| compound | space group | system | functional | remark | Sommerfeld constant [mJ/(mol K²)] | measured |
|---|---|---|---|---|---|---|
| orthorhombic N2 Nb1 V1 | Pmm2, no. 25 | (2,2) superlattice | PBEsol+DMFT | - | 2.064 | - |
| trigonal N4 Ta2 Ti1 V1 | P3m1, no. 156 | - | PBEsol+DMFT | doubtful: differences from other cells or methods may come from unequal k-meshes, smearings or other settings | 10.928 | - |
| B19 MoPt | - | (010) biaxial strain, ε = -2.4% | PBEsol+DMFT | - | 4.934 | - |
| tetragonal Ca2 Ga1 Ru2 Si1 | P4mm, no. 99 | - | PBEsol+DMFT | - | 8.082 | - |
| tetragonal Co4 Cr1 | I4/m, no. 87 | - | PBEsol+DMFT | - | 41.565 | - |
| Sc6Ru4FeCo | P4/mmm | 1 + 1 superlattice | PBEsol+DMFT | - | 55.72 | - |
| Ta5W4Mo | P4/mmm | +3% uniaxial strain along [110] | PBEsol+DMFT | - | 15.10 | - |
| tetragonal Fe1 P1 Pd1 | P4/nmm, no. 129 | - | PBEsol+DMFT | - | 12.372 | - |
| V3Mn4Ga | Pmmm | - | PBEsol+DMFT | - | 28.776 | - |
| NbO2 | Fmm2 | - | PBEsol+DMFT | - | 6.690 | - |
| NiSi | Immm | - | PBEsol+DMFT | - | 3.200 | NiSi (Pnma): Sommerfeld coefficient = 1.73 mJ/(mol K²) |
| cubic Fe1 Ir3 | Pm-3m, no. 221 | (111) biaxial strain, ε = +1.5% | PBEsol+DMFT | - | 16.080 | - |
| tetragonal Co3 Ni4 V1 | I4/mmm, no. 139 | - | PBEsol+DMFT | - | 91.92 | - |
| tetragonal Al4 Mo1 | I4/m, no. 87 | - | PBEsol+DMFT | - | 8.015 | - |
| trigonal Co2 Pd1 Pt1 | P3m1, no. 156 | - | PBEsol+DMFT | - | 81.12 | - |
| orthorhombic ordered W<sub>0.75</sub>Mo<sub>0.25</sub>C | Cmm2, no. 35 | - | PBEsol+DMFT | - | 0.794 | - |